Computed values

formula, space group, case, method, remark, result, experiment
LiSn4Se8, F-43m, (100) surface, r²SCAN, -, γ_surf 0.25 J/m^2, -
Hf-Zr-Zn compound HfZrZn6, P-6m2, -, r²SCAN, -, free-carrier plasma frequency 4.34 eV; square root of the mean-square Fermi velocity 4.99 ×10⁵ m/s; interconnect figure of merit ρλ 14.5 ×10⁻¹⁶ Ω m²; minimum plasma frequency 4.17 eV; largest principal plasma frequency 4.42 eV; product of resistivity and electron mean free path along the most favourable axis 14.3 ×10⁻¹⁶ Ω m², -
CaRu4Ge6 (calcium ruthenium germanide), I-42m, -, r²SCAN, -, ρλ product along the least favorable axis 123 ×10⁻¹⁶ Ω m², -
Mg-Ag-Al compound Mg3Ag4Al, I4/mmm, -, r²SCAN, -, heat of formation -0.19 eV atom⁻¹, -
Ca2Zn3Al4Sn, P-4m2, -, r²SCAN, -, heat of formation -0.28 eV atom⁻¹, -
chalcopyrite ZnSiSb2, -, (100) surface, r2SCAN+rVV10, -, γ_surf 0.76 J/m^2, -
carbon dioxide, P42/mnm, at 2 GPa, PBEsol+D3, without LO-TO splitting, highest-frequency Γ mode without LO–TO splitting 2366 cm^-1, "CO2 (alpha-CO2 (cubic), Pa-3): highest zone-centre phonon = 2344 cm⁻¹ (film, 65 K, infrared transmission spectroscopy)"
AgCu2PS4, Pmn21, -, r²SCAN, -, elastic compliance S11 at 0 K 14.0 1/TPa; elastic compliance S22 at 0 K 13.5 1/TPa; elastic compliance S33 at 0 K 8.91 1/TPa; elastic compliance S12 at 0 K -6.29 1/TPa; elastic compliance S13 at 0 K -3.16 1/TPa; elastic compliance S23 at 0 K -2.06 1/TPa, -
gold, -, "silver substitutional, 6.25% Ag", HSE, -, electronic DOS in a window of about ±0.4 eV centered on the Fermi energy 0.228 states/eV per atom, -
Ni2WSe4, I-42m, at 600 K, r2SCAN+rVV10, -, phonon frequency below which 50% of the heat is carried for a grain size of 100 nm 43 cm^-1; phonon frequency below which 90% of the heat is carried for a grain size of 100 nm 111 cm^-1, -
MgCo2(PO4)2, P21/c, "(001) surface, ending in half a plane of Mg over O", r2SCAN+U, -, E − E_VBM of occupied surface states 0.31 eV; E_CBM − ESS (lowest unoccupied surface state) 0.48 eV; isotropic surface stress f (tensile positive) -1.1 N/m, -
V-Rh compound VRh8, I4/mmm, -, r²SCAN, -, reflectivity (450 nm) 77 %; reflectivity (550 nm) 79 %; reflectivity (633 nm) 80 %; reflectivity (650 nm) 80 %, -
LaLuCu2O4, P-3m1, -, SevenNet-l3i5 (machine-learned potential), without LO-TO splitting, highest-frequency Γ mode without LO–TO splitting 717 cm^-1, -
TeSe2, C2, -, r2SCAN+rVV10 and r2SCAN, -, elastic stiffness C11 23.7 GPa; elastic stiffness C12 10.2 GPa; elastic stiffness C13 24.1 GPa; elastic stiffness C22 26.9 GPa; elastic stiffness C23 20.8 GPa; elastic stiffness C33 80.1 GPa, -
La-Rh-In compound La6Rh2In, C2/m, -, r²SCAN, -, mean Bader charge on lanthanum atoms 0.85 e; mean Bader charge on rhodium atoms -1.65 e; mean Bader charge on indium atoms -1.80 e, -
Mo-Ni-Ga compound MoNi9Ga2, P4/mmm, -, r²SCAN, -, shortest Ni–Ga bond length 2.47 angstrom; NN Ni–Ni separation 2.50 angstrom; shortest Mo–Ni bond length 2.51 angstrom, -
chalcopyrite zinc silicon phosphide, I-42d, at 600 K, r²SCAN, -, median mean free path (MFP) of heat-conducting phonons 220 nm; median vg of heat-carrying phonons 3.6 km/s; median relaxation time of heat-carrying phonons 50 ps, -
BiAlSe2 (bismuth aluminum selenide), R-3m, -, r2SCAN+rVV10, -, Vzz(Bi) 59.1 ×10²¹ V/m²; Bi-site field-gradient asymmetry parameter 0.00; Bi quadrupolar coupling constant CQ (absolute value) 603 MHz; highest Bi NQR frequency 100 MHz; Vzz(Al) 0.01 ×10²¹ V/m²; Vzz(Se) 9.40 ×10²¹ V/m², -
antiperovskite Mg3NBi, -, -, PET-OMat-S+D3(BJ) (machine-learned potential), -, G_Hill 52.11 GPa; Hill Young's modulus EH 128.2 GPa; C11 134.6 GPa; C12 51.64 GPa; C44 60.71 GPa; Voigt-Reuss-Hill Poisson ratio ν_VRH 0.230, -
Ti2Te3, R-3, -, HSE, -, magnitude of the largest Ti magnetic moment within atomic spheres 0.88 Bohr magnetons, -
Ta-Ir-Al compound Ta2IrAl3, P63/mmc, -, HSE, -, wavenumber of the lowest-lying optical phonon at the Brillouin zone centre (negative if imaginary) 39.34 cm^-1, -
CsTl2AgBr4 (cesium thallium silver bromide), Cmcm, -, r2SCAN+rVV10, -, mean Bader charge on cesium atoms 0.85 e; mean Bader charge on thallium atoms 0.67 e; mean Bader charge on silver atoms 0.45 e; mean Bader charge on bromine atoms -0.66 e, -
Ba2YTaO6, I4/m, -, r2SCANh, -, heat of formation -3.49 eV atom⁻¹, -
lanthanum diarsenide, P21/c, at 300 K, r2SCAN+rVV10, -, κph 4.6 W/m-K; κL (isotopically pure) 4.6 W/m-K; lattice thermal conductivity of a polycrystal with 100 nm grains 3.0 W/m-K; lattice thermal diffusivity αL 2.9 mm²/s; heat capacity at constant volume (Cv) 1.59 MJ/(m³ K); heat-capacity-weighted anharmonic phonon linewidth as a percentage of frequency 1.0, -